compound & symmetry & system & measured & method & remark & result \\
\hline
Ge$_{38}$Ga$_{19}$Se$_{43}$ glass & - & - & - & r2SCAN+rVV10 & a learned potential made the glass; this method failed its lab check; its conductivities tend to be low & Allen-Feldman thermal conductivity at 600 K 0.243 W/m-K \\
rhombohedral As$_3$Se$_2$ & R-3m & - & - & DFT-r2SCAN & - & bulk resistivity at room temperature 68.0 μΩ·cm \\
tetragonal Th$_5$Ge$_4$As & I4/m & - & - & DFT-r2SCAN & - & Re ε$_r$ at 633 nm wavelength 7.2; Im(ε) at 633 nm 12 \\
rhombohedral Ta$_2$ZnC (tantalum zinc carbide) & R-3m & - & - & r2SCAN+SOC & - & density of electronic states g(E) within roughly 0.2 eV on either side of the Fermi level 0.203 states/eV per atom; mean Fermi speed 3.735 10⁵ m/s \\
tetragonal HfCdZn intermetallic & P4/nmm & lattice fixed to that of HfAgZn & - & OFR2 & - & computed VBM–CBM gap 0.00 eV \\
hexagonal LaRh$_3$Ga$_2$ intermetallic & P6/mmm & - & - & DFT-r2SCAN & - & shear modulus 76.4 GPa; modulus of elasticity in tension 196 GPa; Poisson's ratio σ 0.29; mass per unit volume 9.29 g/cc; bulk modulus B 151 GPa; universal anisotropy 0.05 \\
Bi3SbTe6 & R-3m & I on Te's site, site 3a at 0 0 0, in the growth that favours it most & - & r2SCAN+rVV10 with HSE06 band edges & further charges may be stable & energy of defect formation with the Fermi level at the gap centre 0.72 eV \\
monoclinic Ba$_4$SbAsI$_2$ & P2/m & - & - & r2SCAN+rVV10 & - & average electron effective mass 0.43 m0 \\
rhombohedral Sc$_8$P$_3$OS$_3$ & R-3m & - & - & DFT-r2SCAN & - & shortest Sc–O distance 2.37 Å; shortest Sc–P distance 2.55 Å; shortest Sc–S distance 2.60 Å \\
monoclinic HgBe$_2$Br$_6$ (mercury beryllium bromide) & C2/c & - & - & r2SCAN+rVV10 & - & volume per atom 27.1 Å³ per atom \\
hexagonal Ag$_2$Bi$_2$Al$_2$S$_3$Cl$_8$ & P-62c & - & - & r2SCAN+rVV10 & - & per-atom electron population of the occupied Ag(4d) states 9.8; normalized first moment of the occupied Ag 4d projected density of states about the VBM -3.09 eV; per-atom electron population of the occupied Bi(6s) states 1.9; normalized first moment of the occupied Bi 6s projected density of states about the VBM -10.57 eV; per-atom electron population of the occupied Bi(6p) states 2.1; per-atom electron population of the occupied Al(3p) states 1.5 \\
monoclinic V$_2$O$_5$ (vanadium oxide) & C2/m & Mn on the vanadium site & - & r2SCAN+rVV10, against HSE06's band edges & - & donor level below the CBM 1.85 eV; acceptor energy level E$_A$ measured from the top of the valence band 2.34 eV; energy separation between the deepest defect level and the nearest band edge 1.28 eV \\
orthorhombic Tb$_3$SbO$_7$ & Cmcm & - & - & DFT-r2SCAN & - & shear modulus 96.2 GPa; modulus of elasticity in tension 244 GPa; Poisson's ratio σ 0.27; mass per unit volume 8.03 g/cc; bulk modulus B 173 GPa; universal anisotropy 0.04 \\
cubic YbOsF$_6$ (ytterbium osmium fluoride) & Fm-3m & - & - & DFT-HSE06 & - & largest absolute integrated magnetization in any Yb atomic sphere 0.97 Bohr magnetons; largest absolute integrated magnetization in any Os atomic sphere 0.55 Bohr magnetons \\
MgS (100) (Fm-3m)/ZnAl$_2$S$_4$ (100) (Fd-3m) heterojunction & - & - & - & r2SCAN+rVV10 with HSE06 band edges & - & valence band offset (MgS relative to ZnAl$_2$S$_4$) 0.927 eV; conduction band offset (MgS relative to ZnAl$_2$S$_4$) 1.35 eV \\
monoclinic Sm$_2$NiMnO$_6$ (samarium nickel manganese oxide) & P2$_1$/c & - & saturation moment per atom = 0.505 μB (polycrystal, magnetisation at 5 K and 5 T) & DFT-r2SCAN & 4f moments left out & net spin moment 0.50 μB per atom \\
rhombohedral CdCN$_2$ & R-3m & holes & - & HSE06 + SOC & - & maximum S²σ/τ at 300 K 57 ×10¹⁰ W/(m K² s); maximum S²σ/τ at 600 K 110 ×10¹⁰ W/(m K² s); maximum S²σ/τ at 900 K 150 ×10¹⁰ W/(m K² s) \\
V4In2CN & P-3m1 & Si substituting for C, 1 in 4 & - & SOGGA & - & density of electronic states g(E) within roughly 0.4 eV on either side of the Fermi level 0.790 states/eV per atom \\
rhombohedral Zr$_5$Ta$_4$C$_5$N$_4$ & R-3m & (01-12)-oriented surface & - & DFT-r2SCAN & - & electron work function 3.38 eV \\
InWO4 & P2/c & - & - & DFT-r2SCAN & - & volume per atom 12.0 Å³ per atom \\
orthorhombic Mg$_3$CoO$_4$ (magnesium cobalt oxide) & Cmmm & - & - & r2SCAN+U & - & shear modulus 119 GPa; modulus of elasticity in tension 290 GPa; Poisson's ratio σ 0.22; mass per unit volume 4.33 g/cc; bulk modulus B 173 GPa; universal anisotropy 0.13 \\
monoclinic Hf$_2$Ti$_2$CN & Pm & - & - & WC & doubtful: it includes the strain energy of another functional's geometry & formation energy per atom -1.11 eV/atom \\
trigonal Ba$_3$MgIr$_2$O$_9$ (barium magnesium iridium oxide) & P-3m1 & - & - & DFT-r2SCAN & - & Ba phonon band center 112 cm^-1; Mg phonon band center 281 cm^-1; Ir phonon band center 195 cm^-1; O phonon band center 391 cm^-1 \\
monoclinic NaZnInCl$_4$ (sodium zinc indium chloride) & P2$_1$/m & - & - & DFT-HSE06 & - & computed E$_g$^dir 4.66 eV; computed E$_g$^SOC 4.37 eV \\
SrLaMnFeO6 & Pmma & - & - & r2SCAN+U & - & hole effective mass along b 0.53 m0; m*$_h$,a 2.7 m0; effective mass of holes in the c direction 4.6 m0 \\
FeCo4Ga5 & P4/mmm & (110) surface, 8.0 Å film & - & DFT-PBEsol & - & average nearest-neighbor distance ⟨d$_{NN}$⟩ 2.411 Å; distance between the top and bottom atomic planes of the slab 6.659 Å; minimum interatomic distance 2.377 Å \\
C (0001) (P6$_3$/mmc) on an AuSn (0001) (P6$_3$/mmc) substrate & - & - & - & r2SCAN+rVV10 & - & work of interfacial separation 0.42 J m-2; shortest distance across the interface 3.33 Å; ΔΦ (C relative to AuSn) -0.28 eV \\
LaRhC2 & Cc & - & - & DFT-r2SCAN & - & imaginary dielectric function ε$_2$ (interband only) at 3 eV 15; imaginary dielectric function ε$_2$ (interband only) at 5 eV 6.7 \\
hexagonal Y$_2$CoSi$_3$ (yttrium cobalt silicide) & P6/mmm & - & - & DFT-r2SCAN & - & optical reflectivity R at 450 nm 44 %; optical reflectivity R at 550 nm 44 %; optical reflectivity R at 633 nm 45 %; optical reflectivity R at 650 nm 46 % \\
cubic IrPdCuAl intermetallic & F-43m & -1% [110] uniaxial strain & - & DFT-r2SCAN & - & mass per unit volume 12.16 g/cc; average nearest-neighbor distance ⟨d$_{NN}$⟩ 2.576 Å; minimum first-shell distance around Cu 2.577 Å; maximum first-shell bond length around copper 2.591 Å; ⟨ε$_⊥$⟩ 0.345 % \\
monoclinic CuSeO$_4$ & C2/c & - & - & r2SCAN+U & - & energy above the convex hull 13 meV per atom; mass per unit volume 4.02 g/cc \\
monoclinic RbAcPd$_2$H$_6$ (rubidium actinium palladium hydride) & C2/c & - & - & DFT-r2SCAN & - & formation energy per atom -0.40 eV/atom \\